First-principles data

Within r²SCAN+rVV10 with HSE06 band edges, a Cd-on-Mg antisite defect (CdMg) in MgCd7Te8 (F-43m) (in the growth that favours it most) is found to have a formation energy (E_F = E_g/2) of -0.01 eV. Within r²SCAN+U, Fe5Sn(PO4)6 (R3) is found to have an elastic stiffness C11 of 244 GPa, an elastic stiffness C12 of 130 GPa, an elastic stiffness C13 of 97.7 GPa, an elastic stiffness C33 of 202 GPa, an elastic stiffness C44 of 33.7 GPa and an elastic stiffness C14 of 1.0 GPa. MgIr6Ga5 (Cmmm) was studied in DFT-r2SCAN, where its elastic stiffness C44 equals 104 GPa, its elastic stiffness C55 equals 104 GPa and its elastic stiffness C66 equals 101 GPa. Within r²SCAN+rVV10, ε-InSe (at 300 K) is found to have a median group speed of heat-carrying modes in the direction of poorest heat conduction of 0.88 km s⁻¹ and a median phonon scattering time for heat-carrying modes in the direction of poorest heat conduction of 72 ps. Within DFT-r2SCAN, SrCu2InS4 (I-42m) is found to have a plasma frequency ω_p of 2.20 eV, a v_F,rms of 2.79 ×10⁵ m/s, a ρ_0λ product of 31.7 ×10⁻¹⁶ Ω m², a minimum plasma frequency of 1.17 eV, a maximum Drude plasma frequency of 2.57 eV and a ρ_0λ along the best axis of 23.9 ×10⁻¹⁶ Ω m². Within r²SCAN+rVV10, FrHCl2 (Immm) is found to have an electron effective mass along c of 0.43 m_0, a m_e*[100] of 0.45 m_0 and a b-axis electron effective mass of 0.45 m_0. NiSc2TiO6 (R3) was studied in DFT-HSE06, where its theoretical bandgap energy equals 4.6 eV. zinc blende CuI (on the r2SCAN+rVV10 structure) was studied in r²SCANh, where its theoretical bandgap energy equals 2.5 eV. Experiment gives it a band gap of 2.95 eV (298 K). Within DFT-r2SCAN, CuPd4Se8 (F-43m) is found to have a real permittivity ε′ at 633 nm of 3.0 and an absorptive part ε_2 of the complex permittivity for 633 nm light of 23. Within DFT-HSE06, K2BeSnS4 (I-4) is found to have a theoretical bandgap energy of 3.5 eV. Within DFT-PBEsol, Yb3InC (Pm-3m) (-1% uniaxial strain along [111]) is found to have an average volume per atom of 24 Å3/atom. Within DFT-r2SCAN, LaRuRhB2 (F222) is found to have a bulk modulus K of 174 GPa. Within DFT-r2SCAN, La4CoInBi (Cmcm) is found to have a ΔH_f of -0.6 eV per atom. Within DFT-r2SCAN, Ca2TiSe4 (P1) is found to have a D_calc of 4.14 g/cm3, a decomposition energy (negative if stable) of 47 meV per atom, a cohesive energy E_c of 4.55 eV per atom and a DOS at the Fermi level of 0.12 per eV per atom. Within DFT-r2SCAN, BaAg2SiSe3S (P1) (remark: signs depend on the cell's orientation) is found to have a frequency-doubling coefficient d11 of 11.1 pm/V, a frequency-doubling coefficient d22 of 7.31 pm/V, a frequency-doubling coefficient d23 of -6.37 pm/V, a frequency-doubling coefficient d12 of -3.27 pm/V, a frequency-doubling coefficient d31 of 3.23 pm/V and a frequency-doubling coefficient d13 of -2.58 pm/V. Within DFT-PBEsol, CdCr2VO6 (R3) (R3 order with 75% unlike pairs) is found to have a DOS within ~0.4 eV of E_F of 0.396 states/eV per atom, a spin polarisation near the Fermi level of 95.27 %, a highest spin moment of any atom of 2.457 μ_B and a relative energy vs. the R3 ordering with 100% heteroatomic pairs of 5.575 meV per atom. Within DFT-HSE06, Cs2PbGe (I-42d) is found to have a theoretical smallest valence-to-conduction band separation at the same k-point of 1.12 eV and a theoretical band-gap energy (incl. SOC) of 1.02 eV. C13H13N3O6 (P-1) was studied in r²SCAN+rVV10, where its energy above hull (E_hull) equals 383 meV per atom, its cohesive energy E_c equals 4.85 eV per atom and its D_calc equals 1.61 g/cm3. Within r²SCAN+rVV10 shifted to the HSE06 gap, Na2Au2UTe4 (C2/m) is found to have a theoretical onset energy in excess of the band gap E_g of 0.15 eV, a photon energy hν at the 10 per micron onset of direct absorption of 1.73 eV, a 589 nm absorption coefficient due to k-conserving transitions of 19 per μm and an ideal PCE at 0.5 μm absorber thickness (direct transitions only) of 23.9 %. TiS on 6H-SiC(0001) was studied in r²SCAN with HSE06 band edges (remark: this method failed its lab check), where its n-type Schottky barrier height equals -0.12 eV and its p-type Schottky barrier height equals 3.03 eV. Sc6RuCu (I4/mmm) was studied in DFT-r2SCAN, where its mean Bader atomic volume of scandium equals 18.6 Å3, its mean Bader atomic volume of ruthenium equals 32.1 Å3 and its mean Bader atomic volume of copper equals 24.1 Å3. Within DFT-r2SCAN, PdIn2Ga3 (P6_3/mmc) is found to have a ρλ figure of merit along the worst transport axis of 16.0 ×10⁻¹⁶ Ω m². An O vacancy defect (VO) in CaAl2O(BO3)2 (R-3c) (site 6a at 0 0 0.25) was studied in r²SCAN with HSE06 band edges (remark: further charges may be stable), where its zero-phonon line energy E_ZPL for capture of an electron by the defect with charge +1 equals 4.10 eV, its reorganization energy for electron capture by the q = +1 defect equals 1.57 eV, its average phonon energy for electron capture in charge state +1 equals 72 meV, its lower-bound estimate of the Huang–Rhys parameter S for electron trapping in charge state +1 equals 21.9, its classical energy barrier to non-radiative electron capture by the defect in charge state +1 equals 1.01 eV and its E_em (radiative e⁻ capture, initial charge +1) equals 2.52 eV. WCo7 (P-6m2) was studied in DFT-r2SCAN, where its average volume per atom equals 11 Å3/atom. Within r²SCAN+rVV10, Ba4AlBi8 (Pmm2) is found to have a Bader partial charge averaged over Ba sites of 1.23 e, a Bader partial charge averaged over Al sites of 0.84 e and a Bader partial charge averaged over Bi sites of -0.72 e. Within r²SCAN+rVV10, Li2Nb4O11 (C2/m) is found to have a hydrostatic pressure coefficient of the energy gap of -16.0 meV/GPa, a theoretical band gap volume deformation potential of 0.76 eV, a theoretical V(∂E_g^dir/∂V) of 0.76 eV and a bulk modulus B of 47.5 GPa. Sc3In2N5 (Pnma) was studied in DFT-r2SCAN, where its ΔH_f equals -1.2 eV per atom. Within DFT-r2SCAN, Sc4Hf3ZrN8 (R-3m) is found to have a ΔH_f of -2.1 eV per atom. Within DFT-r2SCAN, PtSn4 (Ccce) (-0.5% uniaxial strain along [100]) is found to have a D_calc of 9.327 g/cm3, a mean NN distance of 2.797 Å, a shortest Pt nearest-neighbour distance of 2.797 Å, a longest center-to-vertex distance in the Pt coordination polyhedron of 2.814 Å and a mean ε_trans of 0.125 %. NaScCdF6 (P3) was studied in DFT-r2SCAN, where its lowest Γ-point phonon frequency excluding acoustic modes (imaginary reported as negative) equals 37.62 cm⁻¹. LuCuSi (P63/mmc) was studied in HSE12s+SOC, where its average volume per atom equals 18 Å3/atom. When LuCuSi (P63/mmc) is measured, the volume is 17.33 Å³/atom (diffraction). ScTiMo2C3 (Cm) was studied in DFT-r2SCAN, where its main component V_zz of the EFG tensor at Sc equals -2.74 ×10²¹ V/m², its Sc quadrupolar asymmetry parameter η_Q equals 0.55, its unsigned quadrupole coupling constant (QCC) of Sc equals 14.6 MHz, its highest Sc NQR frequency equals 3.02 MHz, its main component V_zz of the EFG tensor at Ti equals -4.32 ×10²¹ V/m² and its Ti quadrupolar asymmetry parameter η_Q equals 0.88.